Computed values

compound, symmetry, system, lab value, theory, remark, theoretical bandgap [eV]
MnCuP4, P2/m, -, -, PBEsol+DMFT, -, 0.00
Pu, Fddd, "(010) surface, 9.7 Å film", "bulk Pu (γ, orthorhombic, Fddd): band gap 0 eV (metallic, no gap)", PBEsol, -, 0.00
Cu4Zn3Al, I4/mmm, -, -, HSE06, -, 0.00
Li4BiMnO6, C2, -, -, HSE06, -, 2.17
Rb2CdPH, P21/m, -, -, HSE06, -, 2.33
K2CdGeSe4, I-42m, "(1 0 0) surface plane, 11.9 Å thick layer", -, HISS, -, 3.31
B3NP2, Imm2, "uniaxially strained by +3.6% along [001], zero transverse strain", -, DD-RSH-CAM, -, 1.56
Zr3CoAu5Al3, Imm2, -, -, HSE06, -, 0.00
C2H6Hg, P21/c, -, -, HSE06+D3, -, 5.34
LiMgPtSb, F-43m, "(1 1 0) surface plane, 6.9 Å thick layer", -, r²SCAN, -, 0.00
Mg2Ni6C, P4/mmm, -, -, HSE06, -, 0.00
NH4AlF4, P42/mbc, -, -, r²SCAN+rVV10, -, 7.90
C4H5NO2S2, P212121, -, -, HSE06, -, 3.98
MgCdCl2, C2/m, -, -, HSE06, doubtful, 0.44
K2HgSiS4, I-42m, -, -, r²SCAN, -, 1.29
C20H28S4, P-1, -, -, r²SCAN+rVV10, -, 1.43
HfV2Ga4, I4/mmm, -, "band gap 0 eV (a metal, no gap)", LDA, -, 0.00
RbNa2CeF6, R3, -, -, r²SCAN+U, -, 2.24
Li2PtS2, Cmc21, -, -, GW (G0W0 from HSE06), -, 2.49
Hg4SnS4Te, R3m, -, -, HSE06, -, 0.00
AlYSn2, I4/mmm, lattice fixed to that of MgYSn2, -, r²SCAN, -, 0.00
Ni2PtGa, I-4m2, -, -, r²SCAN, -, 0.00
Rb2YTe3O12, R-3m, -, -, r²SCAN, -, 0.00
PdCrO4, C2/c, -, -, r²SCAN, -, 1.30